Within r2SCAN+rVV10, KTlIn2Cl4 (P2/m) is found to have an energy above the convex hull of 86 meV atom⁻¹, a cohesive energy per atom of 3.05 eV per atom, a density ρ of 4.05 g/cm^3 and a DFT+SOC formation energy of -1.294 eV per atom.
Within DFT (r2SCAN), RbCuZrS3 (Cmcm) is found to have an energy above the convex hull of 0.0 meV atom⁻¹, a cohesive energy per atom of 4.69 eV per atom and a density ρ of 4.09 g/cm^3.
RhSbS (Pbca) was studied in DFT (r2SCAN), where its energy above the convex hull equals 7 meV atom⁻¹, its cohesive energy per atom equals 4.32 eV per atom, its density ρ equals 7.51 g/cm^3 and its DFT+SOC formation energy equals -0.665 eV per atom. Experimentally, RhSbS (pyrite-type derivative) has a density of 7.79 g/cm³ (298 K, ordered, X-ray density).
Within r2SCAN+rVV10, SeAtCl (P1) is found to have an energy above the convex hull of 44 meV atom⁻¹, a density ρ of 4.67 g/cm^3 and a DFT+SOC formation energy of -0.216 eV per atom.
Cu2AgCl6 (P-1) was studied in r2SCAN+rVV10, where its energy above the convex hull equals 16 meV atom⁻¹, its cohesive energy per atom equals 2.86 eV per atom and its density ρ equals 3.76 g/cm^3.
CdCs2Ge (Cmcm) was studied in DFT (r2SCAN), where its energy above the convex hull equals 0.0 meV atom⁻¹, its cohesive energy per atom equals 1.78 eV per atom and its density ρ equals 4.50 g/cm^3.
Au3K3Cl8 (C2/c) was studied in r2SCAN+rVV10, where its energy above the convex hull equals 9 meV atom⁻¹, its cohesive energy per atom equals 3.02 eV per atom, its density ρ equals 4.47 g/cm^3 and its DFT+SOC formation energy equals -1.256 eV per atom.
strontium hafnium sulfide (SrHfS3) (C2/m) was studied in DFT (r2SCAN), where its energy above the convex hull equals 60 meV atom⁻¹, its cohesive energy per atom equals 5.44 eV per atom, its density ρ equals 4.93 g/cm^3 and its DFT+SOC formation energy equals -2.035 eV per atom.
Within DFT (r2SCAN), Y2WO12Se3 (P-1) is found to have an energy above the convex hull of 0.0 meV atom⁻¹, a cohesive energy per atom of 5.32 eV per atom, a density ρ of 5.54 g/cm^3 and a DFT+SOC formation energy of -2.104 eV per atom.
K2CsSb2Br9 (P-3m1) was studied in r2SCAN+rVV10, where its energy above the convex hull equals 32 meV atom⁻¹, its cohesive energy per atom equals 2.80 eV per atom, its density ρ equals 3.91 g/cm^3 and its DFT+SOC formation energy equals -1.254 eV per atom.
Ag3CuF8 (C222) was studied in r2SCAN+U, where its energy above the convex hull equals 83 meV atom⁻¹ and its density ρ equals 4.72 g/cm^3.
C17H15NO2 (P-1) was studied in r2SCAN+rVV10, where its energy above the convex hull equals 188 meV atom⁻¹, its cohesive energy per atom equals 5.16 eV per atom and its density ρ equals 1.39 g/cm^3.
Within DFT (r2SCAN), AlAuS2 (P2/c) is found to have an energy above the convex hull of 53 meV atom⁻¹, a cohesive energy per atom of 4.04 eV per atom, a density ρ of 6.36 g/cm^3 and a DFT+SOC formation energy of -0.794 eV per atom.
Cs3LaBi2O6 (P-3m1) was studied in r2SCAN+rVV10, where its energy above the convex hull equals 0.0 meV atom⁻¹, its cohesive energy per atom equals 4.41 eV per atom, its density ρ equals 6.20 g/cm^3 and its DFT+SOC formation energy equals -1.959 eV per atom.
Within DFT (r2SCAN), BaMn3P3O12 (Imma) is found to have an energy above the convex hull of 0.0 meV atom⁻¹, a cohesive energy per atom of 5.47 eV per atom and a density ρ of 4.00 g/cm^3.
Within r2SCAN+U, WCe6O12 (R-3) (remark: One compound that might be among its lowest competing phases, Ce16O27 (from the Materials Project, space group P1, with 86 atoms in its primitive cell), went uncalculated, so the energy above the hull may be too low) is found to have an energy above the convex hull of 8 meV atom⁻¹.
VAlMg30O32 (P4/mmm) was studied in r2SCAN+U, where its energy above the convex hull equals 54 meV atom⁻¹ and its density ρ equals 3.66 g/cm^3.
NaTl2TiF6 (I4/mmm) was studied in r2SCAN+U, where its energy above the convex hull equals 0.0 meV atom⁻¹, its density ρ equals 6.38 g/cm^3 and its DFT+SOC formation energy equals -2.869 eV per atom.
Within DFT (r2SCAN), CaP2S6 (C2/c) is found to have an energy above the convex hull of 90 meV atom⁻¹, a cohesive energy per atom of 3.64 eV per atom and a density ρ of 2.28 g/cm^3.
Within r2SCAN+rVV10, YCeTe3 (Cmcm) is found to have an energy above the convex hull of 12 meV atom⁻¹, a cohesive energy per atom of 4.94 eV per atom, a density ρ of 6.11 g/cm^3 and a DFT+SOC formation energy of -1.690 eV per atom.
Within DFT (r2SCAN), SnMg4S6 (Cc) is found to have an energy above the convex hull of 109 meV atom⁻¹, a cohesive energy per atom of 3.77 eV per atom, a density ρ of 2.66 g/cm^3 and a DFT+SOC formation energy of -1.244 eV per atom.
Ni(NO3)2 (R-3) was studied in r2SCAN+U, where its energy above the convex hull equals 0.0 meV atom⁻¹ and its density ρ equals 3.08 g/cm^3.
Within DFT (r2SCAN), PuPb2NaO6 (R3) is found to have an energy above the convex hull of 75 meV atom⁻¹, a cohesive energy per atom of 4.59 eV per atom, a density ρ of 8.49 g/cm^3 and a DFT+SOC formation energy of -1.885 eV per atom.
MnCs3O3 (P-1) was studied in DFT (r2SCAN), where its energy above the convex hull equals 0.0 meV atom⁻¹, its cohesive energy per atom equals 3.62 eV per atom and its density ρ equals 5.05 g/cm^3.